[DFT-PBEsol] Ca2IrN2Pt in Pmmm: lowest zone-centre optic mode frequency (negative when imaginary) = 62.22 cm^-1
[DFT-PBEsol] Al3AsP2 in P-4m2, at 2 GPa: lowest zone-centre optic mode frequency (negative when imaginary) = 73.13 cm^-1, average lattice thermal conductivity at room temperature = 34.16 W/(m K), κL perpendicular to c at room temperature = 39.92 W/(m K), κL along the c axis at room temperature = 22.65 W/(m K), lattice thermal conductivity (κxx + κyy + κzz)/3 at room temperature with one isotope per element = 34.16 W/(m K)
[DFT-r2SCAN] LuPdSn in P-62m: CIELAB lightness = 77, CIELAB red-green coordinate a* = 5, CIE b* = 9, CIE 1976 a,b chroma = 10
[DFT-r2SCAN] Mg2RuSc3 in Cmmm (remark: metallic, and in good metals electrons carry most of the heat): K/μ = 1.76, longitudinal wave velocity = 5.56 km/s, shear wave velocity = 3.16 km/s, mean sound speed = 3.52 km/s, Debye characteristic temperature = 380 K, minimal lattice thermal conductivity (k_min) = 0.87 W/(m K)
[r2SCAN+rVV10] AuCsPo in Pmma: mean net atomic charge of Cs from Bader analysis = 0.77 e, mean net atomic charge of Au from Bader analysis = -0.39 e, mean net atomic charge of Po from Bader analysis = -0.38 e
[DFT-r2SCAN] F4La2Te in R-3m, at 300 K: force from third-order IFCs as % of that from second-order IFCs at classical thermal displacements = 16, four-phonon percentage of the total scattering rate of heat-carrying phonons = 8, percentage of lattice thermal conductivity from wave-like tunnelling = 10
[r2SCAN+rVV10] BrHgRb2 in Cmcm: volume-normalised absorption cross-section of a small spherical particle in water over 400–700 nm = 12 μm²/μm³, volume-normalised absorption cross-section of a small spherical particle in water over 700–1350 nm = 27 μm²/μm³
[DFT-r2SCAN] C2CoPu in Amm2: intraband plasma frequency = 0.86 eV, vF,rms = 1.14 ×10⁵ m/s, electrical resistivity times electron MFP = 84.6 ×10⁻¹⁶ Ω m², lowest Drude plasma frequency = 0.54 eV, maximum plasma frequency = 1.08 eV, ρ0λ along the best axis = 54.1 ×10⁻¹⁶ Ω m²
[r2SCAN+rVV10] Cl6GdK3 in P2_1/c: density of states effective mass for electrons = 29 m_0, Nc at room temperature = 4e+21 per cm³, separation between the lowest conduction band and the next one of the same spin = 0.00 eV, spin splitting between the conduction band edges = 1.21 eV, hole effective mass mp* = 8.9 m_0, density of states effective mass of holes = 4.5 m_0
[DFT-r2SCAN] BiPd6Sn in P4/mmm: width of the photon-energy range with hyperbolic dispersion = 0.00 eV, mean imaginary part of the interband dielectric function from 800 to 2500 nm = 36
[r2SCAN+rVV10 shifted to the HSE06 gap] C11H16N6O6 in P-1: photon energy at which the direct absorption coefficient reaches 1 μm⁻¹ = 4.67 eV, computed energy difference ΔE (absorption onset minus band gap) = 0.04 eV, photon energy at which the direct absorption coefficient reaches 10 μm⁻¹ = 5.05 eV, linear absorption coefficient (direct transitions, 589 nm) = 0.00 per μm, maximum theoretical PV efficiency for a 0.5-micrometer-thick absorber (direct absorption only) = 0.0 %
[DFT-r2SCAN] Cu3BrF4 in C2/c: magnetization = 0.21 T, spin polarisation P(EF) = -100 %
[DD-RSH-CAM] Lu4Hf3O12 in P-1, interstitial Hf: (4+/3+) CTL above the VBM = 4.91 eV, (4+/3+) CTL below the CBM = 2.53 eV, (3+/2+) CTL above the VBM = 4.98 eV, (3+/2+) CTL below the CBM = 2.46 eV, (2+/1+) CTL above the VBM = 5.82 eV, (2+/1+) CTL below the CBM = 1.62 eV
[r2SCAN+rVV10 shifted to the HSE06 gap] half-Heusler BiGdPd: long-wavelength limit of the optical refractive index n∞ = 4.43, ε∞ = 19.6, refractive index at 589 nm = 4.53, photon energy at which the direct absorption coefficient reaches 1 μm⁻¹ = 0.57 eV, computed energy difference ΔE (absorption onset minus band gap) = 0.23 eV, photon energy at which the direct absorption coefficient reaches 10 μm⁻¹ = 1.17 eV
[DFT-HSE06] C13H10Br2N2O in C2/c: computed smallest valence-to-conduction band separation at the same k-point = 4.37 eV, computed band gap including spin-orbit coupling = 4.30 eV
[r2SCAN with HSE06 band edges] monoclinic La2O7Ti2, La_Ti, site 2a at 0.47 0.09 0.38, in the growth that favours it most (remark: further charges may be stable): defect formation energy of the +3 charge state for EF at the valence band edge = -0.72 eV, defect formation energy of the 0 charge state for EF at the valence band edge = 2.44 eV, defect formation energy of the -1 charge state for EF at the valence band edge = 3.76 eV
[DFT-r2SCAN] Be2C in Fm-3m, (111) surface: valence band maximum below the vacuum level = 3.49 eV
[r2SCAN and r2SCAN+rVV10] FIrS in P3m1 (remark: signs depend on the cell's orientation): optical-phonon contribution to the Pockels tensor element r33 = -1.70 pm/V, optical-phonon contribution to the Pockels tensor element r22 = -2.21 pm/V, optical-phonon contribution to the Pockels tensor element r51 = -1.45 pm/V, optical-phonon contribution to the Pockels tensor element r13 = -1.20 pm/V
[HSEsol] NaCl-type HLi: computed band-gap energy = 3.79 eV
[r2SCAN+U] ZnCoCm2O6 in R-3: computed smallest valence-to-conduction band separation at the same k-point = 1.50 eV, computed band gap including spin-orbit coupling = 0.95 eV
[evGW@r2SCAN] AlCuHg2Te4 in Pmn2_1, -1% uniaxial strain along [100]: photon energy at which the absorption coefficient reaches 10 μm⁻¹ = 1.984 eV, reflectance at 589 nm = 37.37 %, refractive index at 589 nm = 3.986, extinction coefficient at 589 nm = 0.773, refractive index at 193 nm = 1.582, extinction coefficient at 193 nm = 2.094
[DFT-r2SCAN] O24P6Sn4Sr in R-3: square root of the per-axis mean-square displacement (MSD) of Sr at 298 K = 0.158 angstrom, square root of the per-axis mean-square displacement (MSD) of Sn at 298 K = 0.067 angstrom, square root of the per-axis mean-square displacement (MSD) of P at 298 K = 0.069 angstrom, square root of the per-axis mean-square displacement (MSD) of O at 298 K = 0.105 angstrom
[DFT-r2SCAN] Co6GeMn5 in Immm: maximum local magnetic moment = 3.09 Bohr magnetons, magnetization = 1.78 T, Fermi-level spin polarization magnitude = 99 %, lowest energy among non-FM spin configurations, referenced to FM = 51 meV per magnetic atom
[vdW-DF3-opt2] bytízite (Cu3SbSe3): enthalpy of formation = -0.12 eV per atom; vs measured: formation enthalpy = -164 kJ/mol (powder, 298 K, EMF)
[HSE06 with spin–orbit coupling] CaCr2O8Sr in I-4m2, hole carriers (remark: The holes are so heavy that they may hop rather than move in bands, which the calculation assumes): thermopower S with 1e+18 carriers/cm³ at 600 K = 850 uV/K, thermopower S with 1e+19 carriers/cm³ at 600 K = 652 uV/K, thermopower S with 1e+20 carriers/cm³ at 600 K = 454 uV/K, thermopower S with 1e+21 carriers/cm³ at 600 K = 262 uV/K
[HSE06 with spin–orbit coupling] ordered Cd0.25Zn0.75Se in Amm2, electron transport: thermopower S with 1e+18 carriers/cm³ at room temperature = -238 uV/K, thermopower S with 1e+19 carriers/cm³ at room temperature = -84 uV/K, thermopower S with 1e+20 carriers/cm³ at room temperature = -22 uV/K
[DFT-r2SCAN] HfNb2Ta8 in C2/m: unscreened Drude plasma energy = 6.10 eV, minimum unscreened plasma energy over polarizations = 5.31 eV, lowest bulk plasmon energy = 21.25 eV, plasmonic quality factor −ε1/ε2 at 633 nm = 0.71, solar energy absorption of an opaque layer = 32 %, daylight transmittance of a 10 nm film = 42 %
[DFT-r2SCAN] NpO6PdSr2 in C2/m: separation of the two highest valence bands in the VBM spin channel = 0.09 eV
[DFT-r2SCAN] AuBiCa in F-43m: lowest zone-centre optic mode frequency (negative when imaginary) = 85.20 cm^-1
[r2SCAN+U+rVV10] CoBr2·2H2O in C2/m: Co-projected mean phonon frequency = 167 cm^-1, O-projected mean phonon frequency = 393 cm^-1, H-projected mean phonon frequency = 1599 cm^-1, Br-projected mean phonon frequency = 104 cm^-1
[HSE06 with spin–orbit coupling] BCoMo in Pnma, hole carriers: largest ratio of power factor to scattering time at room temperature = 2.0 ×10¹⁰ W/(m K² s), largest ratio of power factor to scattering time at 600 K = 4.0 ×10¹⁰ W/(m K² s), largest ratio of power factor to scattering time at 900 K = 5.0 ×10¹⁰ W/(m K² s)
[DFT-r2SCAN] Ni2PdZn4 in I4/mmm: absolute value of the nuclear quadrupole coupling constant of palladium = 120 MHz, highest-frequency Pd NQR line = 36.0 MHz, zinc electric field gradient (Vzz) = 6.75 ×10²¹ V/m², quadrupole asymmetry parameter for zinc = 0.05, absolute value of the nuclear quadrupole coupling constant of zinc = 19.9 MHz, highest-frequency Zn NQR line = 5.97 MHz